Computed values

formula	symmetry	system	expt.	functional	remark	result
rhombohedral CaSnN2	R-3m	-	band gap 2.3 eV (UV-vis diffuse reflectance)	HSE	-	calculated Eg^dir 2.83 eV; calculated SOC-corrected band gap 2.77 eV; calculated SOC-corrected minimum direct gap 2.83 eV
monoclinic K2Na2SnO4	C2/m	-	-	HSE	-	calculated band gap 2.72 eV
ZrSiS(001) (P4/nmm) on a Ge2As2Te5(0001) (P-3m1) substrate, lattice match 2	-	-	-	r²SCAN+rVV10 with HSE06 band edges	this method failed a lab check: a barrier's change between two metals on one substrate	n-type Schottky barrier 0.237 eV; p-type Schottky barrier 0.215 eV
Y on a BeTe(110) substrate	-	-	-	r²SCAN with HSE06 band edges	this method failed a lab check: a barrier's change between two contacts on one III–V crystal; this method failed a lab check: a barrier's change between two nitrides or other such compounds on Si or Ge	n-type Schottky barrier 0.94 eV; p-type Schottky barrier 1.46 eV
rhombohedral HgGa4P4Se	R3m	La substituting for Hg	-	HSE	-	E(+1/-1) - E_VBM 1.49 eV; E_CBM - E(+1/-1) 0.14 eV
monoclinic ZrCu3Ga	P21/m	-	-	r²SCAN	-	Ga 4p electron count per atom (filled states) 2.7; band center ε_4p − EF of occupied Ga states -3.60 eV
orthorhombic SmPtAl	Pnma	-	-	r²SCAN	-	shear modulus of elasticity 34.4 GPa; Young's modulus 93.9 GPa; Poisson's ratio (μ) 0.36; ρ_calc 10.1 g/cm3; bulk modulus of elasticity 115 GPa; Ranganathan–Ostoja-Starzewski anisotropy index 0.58
hexagonal Co2Al5	P63/mmc	-	-	r²SCAN	-	shear modulus of elasticity 94.8 GPa; Young's modulus 232 GPa
cubic YScNiZn	F-43m	-	-	r²SCAN	-	second-order elastic constant C11 133 GPa; second-order elastic constant C12 60.4 GPa; second-order elastic constant C44 20.7 GPa
MgTi4(PO4)6	R-3	-	-	r²SCAN	-	electron effective mass in the ab plane 25 m₀; conduction-band effective mass along c 35 m₀
monoclinic Pb8S11	C2	temperature: 300, bands: hse06, carriers: holes, doping: 19	-	AMSET (r²SCAN's bands fitted to HSE06's, with spin-orbit coupling)	-	hole mobility at 300 K (AMSET) 51 cm2/V·s; second-best-axis μp at 300 K computed with AMSET 46 cm2/V·s; ratio of POP to total scattering rate for holes in the pristine crystal at T = 300 K 96 %; hole POP scattering rate at 300 K (undoped crystal) 72.5 per ps; hole mobility at p = 10¹⁹ cm⁻³ and 300 K (AMSET) 95 cm2/V·s; σ (p = 10¹⁹ cm⁻³, 300 K, AMSET) 152 S/cm
orthorhombic Mo2RhCo	Pmmm	under uniaxial strain of +2.4% in the [001] direction	-	HSE	-	lowest Γ-point phonon frequency excluding acoustic modes (imaginary reported as negative) 147.1 cm^-1
tetragonal ordered Cd0.5Zn0.5S	P-4m2	Li substituting for Cd, growth conditions giving the lowest defect formation energy	-	r²SCAN with HSE06 band edges	-	charge-state +1 formation energy (EF at the VB maximum) 0.98 eV; charge-state 0 formation energy (EF at the VB maximum) 1.08 eV; charge-state -1 formation energy (EF at the VB maximum) 1.39 eV
monoclinic SrBOF3	P21/c	-	-	r²SCAN	-	second-order elastic constant C44 49.8 GPa; second-order elastic constant C55 29.0 GPa; second-order elastic constant C66 37.0 GPa; second-order elastic constant C15 -4.0 GPa; second-order elastic constant C25 -3.1 GPa; second-order elastic constant C35 -11.8 GPa
hexagonal Mn3Sn	P63/mmc	-	bulk modulus 64.5 GPa (hexagonal kagome, antiferromagnetic, single crystal, 300 K, resonant ultrasound spectroscopy)	r²SCAN	-	shear modulus of elasticity 48.4 GPa; Young's modulus 120 GPa; Poisson's ratio (μ) 0.24; ρ_calc 7.13 g/cm3; bulk modulus of elasticity 76.3 GPa; Ranganathan–Ostoja-Starzewski anisotropy index 0.08
tetragonal HfPd	P4/nmm	-	-	HISS	-	calculated band gap 0.00 eV
tetragonal LaCu4Sb3	P4/mmm	-	-	r²SCAN	-	ρ × λ (worst axis) 38.9 ×10⁻¹⁶ Ω m²
triclinic CaSb2S4	P1	neutral Ca-on-Sb antisite (site 2 of 4), 28-atom host supercell	-	GGA-PBEsol	-	average nearest-neighbor outward relaxation at the defect site 0.103 Å; maximum displacement of a host atom from its unrelaxed position 0.289 Å
tetragonal ZrTaCu	P4/nmm	-	-	r²SCAN	-	shear modulus of elasticity 53.3 GPa; Young's modulus 142 GPa; Poisson's ratio (μ) 0.33; ρ_calc 10.6 g/cm3; bulk modulus of elasticity 143 GPa; Ranganathan–Ostoja-Starzewski anisotropy index 0.16
orthorhombic (ClO2)NbF6	Pmmn	-	-	r²SCAN+rVV10	-	calculated band gap 3.00 eV
trigonal Hg4SnPb3S4	P3m1	-	-	r²SCAN	-	ΔEf -0.31 eV/atom
BaCuP2	Cmcm	-	-	r²SCAN	-	absolute value of eQV_zz/h at the copper nucleus 8.50 MHz; max. NQR freq. (Cu) 4.43 MHz
tetragonal Sc2ZrPdO	P4/mmm	-	-	r²SCAN	-	Im ε_inter at ħω = 3 eV 6.8; Im ε_inter at ħω = 5 eV 7.8
orthorhombic AgAl3AsPS2	Pmc21	-	-	HSE	-	calculated band gap 2.72 eV